{"compound": "rubidium gold arsenide (Rb₂AuAs)", "space_group": "Cmcm", "method": "r²SCAN", "lowest zone-center optical phonon frequency (negative if imaginary) [cm-1]": 39.95}
{"compound": "tetragonal Pd₄Se(001)/cubic LaAlO₃(100), lattice match 2", "method": "r²SCAN+rVV10", "shortest nearest-neighbour distance across the interface [angstrom]": 2.20, "interface dipole [eV]": 1.61}
{"compound": "Tl3US4", "space_group": "Cmmm", "method": "r²SCAN+rVV10", "bulk/shear modulus ratio": 1.98, "longitudinal sound velocity v_L [km/s]": 2.96, "transverse wave speed c_T [km/s]": 1.63, "mean acoustic wave velocity [km/s]": 1.81, "Debye characteristic temperature [K]": 178, "minimum lattice thermal conductivity [W/(m K)]": 0.38}
{"compound": "Sb2S3", "space_group": "Pmmn", "system": "no spin", "method": "r²SCAN+rVV10", "volume per atom [A^3/atom]": 26, "expt.": "Sb2S3 (Pnma): volume = 24.30 Å³/atom (diffraction)"}
{"compound": "K3CuSn2Si2", "space_group": "Pmmn", "method": "HSE", "theoretical minimum direct band gap [eV]": 1.15, "density [g/cm3]": 2.98}
{"compound": "K₂Na₂SSe", "space_group": "P4mm", "method": "GGA-PBEsol", "remark": "doubtful: two programs disagree under PBEsol", "lowest zone-center optical phonon frequency (negative if imaginary) [cm-1]": -59.97}
{"compound": "ZrTi₂W intermetallic", "space_group": "P4/mmm", "method": "r²SCAN", "volume per atom [A^3/atom]": 18}
{"compound": "K3Co2BiO6", "space_group": "C2/m", "method": "HSE", "remark": "not the ground state", "net magnetization [μB/atom]": 0.5}